With r2SCAN+rVV10, we obtain for a film of Pd$_4$Se(100) on CuAlS$_2$(101) (remark: this method failed a lab check: work of separation) an interface separation energy of 1.84 J/m^2.
With r²SCAN, we obtain for Sc$_4$Ir$_2$Pd (No. 139) an α$_V$/3 at 300 K (r2SCAN, full QHA) of 8.7 ppm/K, a fraction of the positive contribution to thermal expansion canceled by modes with negative Grüneisen parameters at 300 K (r2SCAN) of 1 % and a r2SCAN mismatch in average coefficient of linear thermal expansion at 300 K against a target of 21 × 10⁻⁶/K of 12.7 ppm/K.
With rev-vdW-DF2, we obtain for GaS (No. 166) (-1% uniaxial strain along [0001]) a lowest Γ-point phonon frequency excluding acoustic modes (imaginary reported as negative) of 73.29 cm^-1, a mean κ$_{lat}$ (T = 300 K) of 18.87 W m⁻¹ K⁻¹, a phonon thermal conductivity perpendicular to the c-axis at 300 K of 26.72 W m⁻¹ K⁻¹, a phonon thermal conductivity along the c-axis at 300 K of 3.174 W m⁻¹ K⁻¹ and an isotopically pure lattice thermal conductivity κ$_{pure}$ at 300 K, averaged over x, y and z of 19.78 W m⁻¹ K⁻¹. As measured, unstrained GaS (P63/mmc) has a thermal conductivity of 10 W/(m K) (single crystal, in the basal plane, 295 K, steady-state heat flow).
With r²SCAN, we obtain for Nb$_3$V$_8$Al (No. 156) a N(E$_F$) of 1.11 per eV per atom.
With r2SCAN+rVV10, we obtain for the (001) surface plane of ordered CdSn$_{0.5}$Ge$_{0.5}$As$_2$ (No. 82) (outermost layer a half-occupied layer of CdGe, subsurface 2 As) a mean surface energy γ of 0.87 J/m^2 and an average of the principal surface stresses (mean of both faces, tension positive) of 0.6 N/m.
Calculations on electrons in the conduction band of ordered MoSe$_{0.5}$S$_{1.5}$ (No. 156) with r2SCAN with spin–orbit coupling (remark: The undoped crystal's own electrons and holes change the coefficient by 10 μV/K or more up to 10¹⁹ per cm³ at 900 K, and the second set's often at heavier doping and lower temperature too. Those values hang on the gap, and on giving electrons and holes the same relaxation time. r2SCAN usually makes a gap too narrow. HSE06 gives these bands a gap of 1.16 eV) yield a Seebeck coefficient (1e+18 cm⁻³ doping, 900 K) of -324 uV/K, a Seebeck coefficient (1e+19 cm⁻³ doping, 900 K) of -486 uV/K, a Seebeck coefficient (1e+20 cm⁻³ doping, 900 K) of -305 uV/K and a Seebeck coefficient (1e+21 cm⁻³ doping, 900 K) of -141 uV/K.
With r²SCAN, we obtain for Nb$_3$GaN (No. 63) an interband part of Im ε(ω) at a photon energy of 3 eV of 17 and an interband part of Im ε(ω) at a photon energy of 5 eV of 9.1.
Calculations on layered hexagonal MgMoN$_2$ (+1% uniaxial strain along [0001]) with PBEsol yield a lowest Γ-point phonon frequency excluding acoustic modes (imaginary reported as negative) of 119.0 cm^-1, a mean κ$_{lat}$ (T = 300 K) of 52.64 W m⁻¹ K⁻¹, a phonon thermal conductivity perpendicular to the c-axis at 300 K of 65.50 W m⁻¹ K⁻¹, a phonon thermal conductivity along the c-axis at 300 K of 26.93 W m⁻¹ K⁻¹ and an isotopically pure lattice thermal conductivity κ$_{pure}$ at 300 K, averaged over x, y and z of 64.06 W m⁻¹ K⁻¹.
With r²SCAN, we obtain for Mg$_2$RuAl$_3$ (No. 194) an ω$_p$ of 4.55 eV, a v$_F$,rms of 4.73 ×10⁵ m/s, a ρ·λ of 12.4 ×10⁻¹⁶ Ω m², a minimum plasma frequency of 3.55 eV, a highest plasma frequency ω$_p$ in any direction of 6.09 eV and a resistivity scaling figure of merit ρλ for the best axis of 7.74 ×10⁻¹⁶ Ω m².
Calculations on SrTiF$_6$ (No. 166) (-2.25% biaxial strain in the (0001) plane) with SOGGA yield a static k value of 19.1.
Calculations on Rb$_3$Zr$_2$I$_6$Br (No. 15) with r2SCAN+rVV10 yield a bulk modulus B of 17 GPa.
Calculations on Na$_9$Sn$_4$ (No. 194) with r²SCAN yield an unscreened free-carrier plasma energy ħω_p of 2.77 eV, a smallest principal Drude plasma energy ħω_p of 1.58 eV, a lowest-energy plasmon of 9.77 eV, a solar absorptance α$_s$ (opaque) of 56 %, a visible transmittance T$_{vis}$ at a film thickness of 10 nm of 31 % and an energy width ΔE of the hyperbolic window of 0.01 eV.